Computed values

1. Zr3GeCN [P-3m1]: r2SCAN CIELAB lightness L* 80, a* value -1, colour coordinate b* 4, C*_ab 5
2. BaAl2P2 [P21/c], electrons: r2SCAN + spin-orbit coupling (remark: The undoped crystal's own electrons and holes change the coefficient by 10 μV/K or more up to 10¹⁸ per cm³ at 900 K, and the second set's often at heavier doping and lower temperature too. Those values hang on the gap, and on giving electrons and holes the same relaxation time. r2SCAN usually makes a gap too narrow. HSE06 gives these bands a gap of 1.56 eV) Seebeck coefficient S at T = 300 K and doping concentration 1e+18 cm⁻³ -566 μV K⁻¹, Seebeck coefficient S at T = 300 K and doping concentration 1e+19 cm⁻³ -369 μV K⁻¹, Seebeck coefficient S at T = 300 K and doping concentration 1e+20 cm⁻³ -183 μV K⁻¹, Seebeck coefficient S at T = 300 K and doping concentration 1e+21 cm⁻³ -64 μV K⁻¹
3. LaInBr [R-3m]: r2SCAN+rVV10 distance to the convex hull 51 meV atom⁻¹, atomisation energy per atom 4.18 eV/atom, calculated density 5.75 g/cc
4. LiTl2Cr3F12 [C2]: r2SCAN+U hole effective mass at 3° from the a* axis 17 m_e
5. Bi2Te2S [R3m]: r2SCAN+rVV10 calculated direct gap E_g^dir 1.10 eV, calculated SOC-corrected band gap 0.00 eV [measured: Bi2Te2S (R-3m): band gap = 0.22 eV (polycrystal, from the Seebeck coefficient against temperature)]
6. AgNS3 [R3m]: r2SCAN+SOC calculated VBM–CBM gap 0.00 eV
7. Ga3AlBP5 [R3m]: GFN1-xTB (tight binding) frequency of the lowest Γ-point optical mode (negative values denote imaginary frequencies) 55.67 cm⁻¹
8. Ba2GeO4 [P21/c]: r2SCAN shifted to the HSE06 gap direct absorption onset at α = 1 μm⁻¹ 6.03 eV, calculated blueshift of the absorption onset from the bandgap 0.21 eV, direct absorption onset at α = 10 μm⁻¹ 6.78 eV, α at 589 nm (direct transitions only) 0.00 per μm, photovoltaic efficiency limit of a 0.5 μm film from direct optical transitions 0.0 %
9. MoRu3Al2 [P4/mmm]: PBEsol frequency of the lowest Γ-point optical mode (negative values denote imaginary frequencies) 121.3 cm⁻¹
10. Ca2CuAuN [P4/mmm]: HSE06 frequency of the lowest Γ-point optical mode (negative values denote imaginary frequencies) 59.18 cm⁻¹
11. PbS3O10 [Pbcn]: r2SCAN distance to the convex hull 0.0 meV atom⁻¹, atomisation energy per atom 4.22 eV/atom, calculated density 4.00 g/cc, spin-orbit-corrected formation energy per atom -1.327 eV/atom
12. TiFe4Ga [F-43m]: PBEsol current-weighted average electron MFP ⟨ℓ⟩ at 300 K 5.6 nm, conductivity spin polarization (σ_maj − σ_min)/(σ_maj + σ_min) 14 %